{"compound": "InAlN2", "space_group": "R-3m", "lab value": "Al0.5In0.5N (alloy, wurtzite, P63mc): optical gap = 2.56 eV (film, sputtered on sapphire, degenerate n-type 10^20-10^21 cm-3, Burstein-Moss shifted)", "method": "PBE0@PBE", "theoretical direct gap Eg,dir [eV]": 4.158}
{"compound": "K3OI", "space_group": "Pm-3m", "system": "at 4 GPa", "method": "DFT-PBEsol", "theoretical direct gap Eg,dir [eV]": 1.392}
{"compound": "WMoSe4", "space_group": "C2/m", "system": "sheet, 2 layers", "lab value": "bulk WMoSe4 (alloy, P63/mmc): smallest direct gap = 1.6 eV (80 K, reflectance)", "method": "PBE0@PBE", "theoretical direct gap Eg,dir [eV]": 2.478}
{"compound": "ScIn3N4", "space_group": "P3m1", "method": "DFT-PBEsol", "theoretical direct gap Eg,dir [eV]": 0.564}
{"compound": "BaTeS2", "space_group": "P-421m", "system": "(100)-oriented surface, 7.2 Å film", "method": "HSE06@PBE", "theoretical direct gap Eg,dir [eV]": 2.394}
{"compound": "diphosphorus triselenide", "space_group": "P21/c", "system": "free-standing 2D crystal, 1 layer", "method": "r²SCAN+D3(BJ)", "theoretical direct gap Eg,dir [eV]": 2.275}
{"compound": "WMo3SeTe7", "space_group": "P3m1", "system": "+0.75% biaxial strain in the (0001) plane", "method": "PBE0@PBE", "theoretical direct gap Eg,dir [eV]": 1.833}
{"compound": "SrWS4", "space_group": "I41/a", "method": "HSE06@PBE", "theoretical direct gap Eg,dir [eV]": 2.148}
{"compound": "fluorite cerium dioxide", "system": "at 6 GPa", "lab value": "CeO2 (fluorite, Fm-3m) at ambient pressure: smallest direct gap = 3.37 eV (powder, diffuse reflectance)", "method": "MS2", "theoretical direct gap Eg,dir [eV]": 2.327}
{"compound": "Cd2HfSnO6", "space_group": "R3", "system": "on the lattice of Zn2HfSnO6", "method": "HSE06+D3(BJ)", "theoretical direct gap Eg,dir [eV]": 3.980}
{"compound": "ZrTi3O8", "space_group": "P-4m2", "method": "DFT-HSE06", "theoretical direct gap Eg,dir [eV]": 3.606}
{"compound": "anatase-type tin dioxide", "lab value": "SnO2 (tetragonal, P42/mnm): band gap = 3.6 eV", "method": "DFT (LDA)", "theoretical direct gap Eg,dir [eV]": 1.812}
{"compound": "YAlO3", "space_group": "R32", "method": "DFT-r2SCAN", "theoretical direct gap Eg,dir [eV]": 4.946}
{"compound": "AlB2N3", "space_group": "I-4m2", "system": "+1% biaxial strain in the (100) plane", "method": "GW (G0W0@PBE)", "theoretical direct gap Eg,dir [eV]": 5.010}
{"compound": "AlBN2", "space_group": "P-4m2", "system": "+1.5% biaxial strain in the (001) plane", "method": "GW (G0W0@PBE)", "theoretical direct gap Eg,dir [eV]": 4.404}
{"compound": "YNiSb", "space_group": "F-43m", "system": "+1.2% biaxial strain in the (001) plane", "method": "DFT-PBE", "theoretical direct gap Eg,dir [eV]": 1.112}